Calculations on Ca4Pt3Ag in R-3m with r2SCAN meta-GGA (remark: metallic, and in good metals electrons carry most of the heat) yield a bulk over shear modulus of 2.30, a longitudinal sound speed of 3.63 km/s, a transverse sound speed of 1.91 km/s, a mean sound speed of 2.13 km/s, a Debye temperature of 228 K and a minimum lattice thermal conductivity of 0.53 W/(m K).

Calculations on Ba2HgO2Br2 in C2/m with r2SCAN+rVV10 yield a bulk over shear modulus of 2.44, a longitudinal sound speed of 3.22 km/s, a transverse sound speed of 1.66 km/s, a mean sound speed of 1.85 km/s, a Debye temperature of 187 K and a minimum lattice thermal conductivity of 0.41 W/(m K).

With r2SCAN meta-GGA, we obtain for TiCuSn2 in P4/nmm (remark: metallic, and in good metals electrons carry most of the heat) a bulk over shear modulus of 2.54, a longitudinal sound speed of 4.41 km/s, a transverse sound speed of 2.24 km/s, a mean sound speed of 2.51 km/s, a Debye temperature of 282 K and a minimum lattice thermal conductivity of 0.70 W/(m K).

In the lab, V3AsN (Cmcm) shows a Debye temperature of 364 K (polycrystal, calorimetric, T^3 term of low-temperature heat capacity). Calculations on V3AsN in Cmcm with r2SCAN meta-GGA (remark: metallic, and in good metals electrons carry most of the heat) yield a bulk over shear modulus of 1.97, a longitudinal sound speed of 6.34 km/s, a transverse sound speed of 3.49 km/s, a mean sound speed of 3.89 km/s, a Debye temperature of 504 K and a minimum lattice thermal conductivity of 1.4 W/(m K).

With r2SCAN meta-GGA, we obtain for SrIr3Si2 in P6/mmm (remark: metallic, and in good metals electrons carry most of the heat) a bulk over shear modulus of 1.81, a longitudinal sound speed of 5.27 km/s, a transverse sound speed of 2.97 km/s, a mean sound speed of 3.31 km/s, a Debye temperature of 385 K and a minimum lattice thermal conductivity of 0.95 W/(m K).

With r2SCAN meta-GGA, we obtain for GaAlO3 in Pna2_1 a bulk over shear modulus of 2.14, a longitudinal sound speed of 8.23 km/s, a transverse sound speed of 4.42 km/s, a mean sound speed of 4.93 km/s, a Debye temperature of 692 K and a minimum lattice thermal conductivity of 2.1 W/(m K).

Calculations on HfNiIrGa in I-4m2 with r2SCAN meta-GGA (remark: metallic, and in good metals electrons carry most of the heat) yield a bulk over shear modulus of 3.96, a longitudinal sound speed of 4.38 km/s, a transverse sound speed of 1.90 km/s, a mean sound speed of 2.15 km/s, a Debye temperature of 261 K and a minimum lattice thermal conductivity of 0.76 W/(m K).

Calculations on K2TiSi3O9 in R3 with r2SCAN meta-GGA yield a bulk over shear modulus of 1.14, a longitudinal sound speed of 6.26 km/s, a transverse sound speed of 3.98 km/s, a mean sound speed of 4.38 km/s, a Debye temperature of 536 K and a minimum lattice thermal conductivity of 1.3 W/(m K).

Calculations on Sc5RhZn4 in P4/mmm with r2SCAN meta-GGA (remark: metallic, and in good metals electrons carry most of the heat) yield a bulk over shear modulus of 2.01, a longitudinal sound speed of 5.30 km/s, a transverse sound speed of 2.90 km/s, a mean sound speed of 3.23 km/s, a Debye temperature of 367 K and a minimum lattice thermal conductivity of 0.90 W/(m K).

Calculations on AgZnRhF6 in P-31c with r2SCAN meta-GGA yield a bulk over shear modulus of 3.49, a longitudinal sound speed of 3.90 km/s, a transverse sound speed of 1.78 km/s, a mean sound speed of 2.00 km/s, a Debye temperature of 247 K and a minimum lattice thermal conductivity of 0.71 W/(m K).

Calculations on Ba2Ag2Al3 in C2/m with r2SCAN meta-GGA (remark: metallic, and in good metals electrons carry most of the heat) yield a bulk over shear modulus of 2.53, a longitudinal sound speed of 3.45 km/s, a transverse sound speed of 1.75 km/s, a mean sound speed of 1.97 km/s, a Debye temperature of 191 K and a minimum lattice thermal conductivity of 0.41 W/(m K).

Calculations on Y3In2Al in P4/mmm with r2SCAN meta-GGA (remark: metallic, and in good metals electrons carry most of the heat) yield a bulk over shear modulus of 2.31, a longitudinal sound speed of 4.20 km/s, a transverse sound speed of 2.20 km/s, a mean sound speed of 2.46 km/s, a Debye temperature of 249 K and a minimum lattice thermal conductivity of 0.55 W/(m K).

With r2SCAN+rVV10, we obtain for C26H10F2N4Se2 in P-1 a bulk over shear modulus of 1.81, a longitudinal sound speed of 3.54 km/s, a transverse sound speed of 2.00 km/s, a mean sound speed of 2.22 km/s, a Debye temperature of 297 K and a minimum lattice thermal conductivity of 0.84 W/(m K).

Calculations on YRu2 in P63/mmc with r2SCAN meta-GGA (remark: metallic, and in good metals electrons carry most of the heat) yield a bulk over shear modulus of 4.38, a longitudinal sound speed of 5.02 km/s, a transverse sound speed of 2.10 km/s, a mean sound speed of 2.37 km/s, a Debye temperature of 272 K and a minimum lattice thermal conductivity of 0.76 W/(m K).

With r2SCAN meta-GGA, we obtain for La8Si5As in I-4 (remark: metallic, and in good metals electrons carry most of the heat) a bulk over shear modulus of 1.87, a longitudinal sound speed of 4.13 km/s, a transverse sound speed of 2.31 km/s, a mean sound speed of 2.57 km/s, a Debye temperature of 249 K and a minimum lattice thermal conductivity of 0.52 W/(m K).

With r2SCAN meta-GGA, we obtain for YBi(PO4)2 in I-4m2 a bulk over shear modulus of 2.82, a longitudinal sound speed of 6.15 km/s, a transverse sound speed of 3.02 km/s, a mean sound speed of 3.39 km/s, a Debye temperature of 434 K and a minimum lattice thermal conductivity of 1.3 W/(m K).

Calculations on La2IrPd3Ge4 in P4mm with r2SCAN meta-GGA (remark: metallic, and in good metals electrons carry most of the heat) yield a bulk over shear modulus of 3.42, a longitudinal sound speed of 4.36 km/s, a transverse sound speed of 2.00 km/s, a mean sound speed of 2.25 km/s, a Debye temperature of 250 K and a minimum lattice thermal conductivity of 0.65 W/(m K).

Calculations on Ti6ZnIn in Pm-3 with r2SCAN meta-GGA (remark: metallic, and in good metals electrons carry most of the heat) yield a bulk over shear modulus of 1.58, a longitudinal sound speed of 5.93 km/s, a transverse sound speed of 3.47 km/s, a mean sound speed of 3.85 km/s, a Debye temperature of 446 K and a minimum lattice thermal conductivity of 1.1 W/(m K).

With r2SCAN+U, we obtain for CaMnSbO6 in P-31c (remark: metallic, and in good metals electrons carry most of the heat) a bulk over shear modulus of 2.39, a longitudinal sound speed of 6.12 km/s, a transverse sound speed of 3.17 km/s, a mean sound speed of 3.55 km/s, a Debye temperature of 455 K and a minimum lattice thermal conductivity of 1.3 W/(m K).

With r2SCAN+rVV10, we obtain for Hg2CdSeS2 in Cmc2_1 a bulk over shear modulus of 4.32, a longitudinal sound speed of 3.35 km/s, a transverse sound speed of 1.41 km/s, a mean sound speed of 1.59 km/s, a Debye temperature of 159 K and a minimum lattice thermal conductivity of 0.39 W/(m K).

With r2SCAN meta-GGA, we obtain for BaCdO2 in Pnma a bulk over shear modulus of 2.32, a longitudinal sound speed of 4.61 km/s, a transverse sound speed of 2.41 km/s, a mean sound speed of 2.70 km/s, a Debye temperature of 313 K and a minimum lattice thermal conductivity of 0.80 W/(m K).

Calculations on Na2N2O3·H2O in Pbcm with r2SCAN meta-GGA yield a bulk over shear modulus of 3.00, a longitudinal sound speed of 5.08 km/s, a transverse sound speed of 2.44 km/s, a mean sound speed of 2.75 km/s, a Debye temperature of 378 K and a minimum lattice thermal conductivity of 1.2 W/(m K).

With r2SCAN meta-GGA, we obtain for WC-type ZrSe in P-6m2 (remark: metallic, and in good metals electrons carry most of the heat) a bulk over shear modulus of 1.62, a longitudinal sound speed of 5.72 km/s, a transverse sound speed of 3.33 km/s, a mean sound speed of 3.69 km/s, a Debye temperature of 404 K and a minimum lattice thermal conductivity of 0.93 W/(m K).

Calculations on Ca3Y3Si4 in Amm2 with r2SCAN meta-GGA (remark: metallic, and in good metals electrons carry most of the heat) yield a bulk over shear modulus of 1.35, a longitudinal sound speed of 6.08 km/s, a transverse sound speed of 3.71 km/s, a mean sound speed of 4.10 km/s, a Debye temperature of 419 K and a minimum lattice thermal conductivity of 0.89 W/(m K).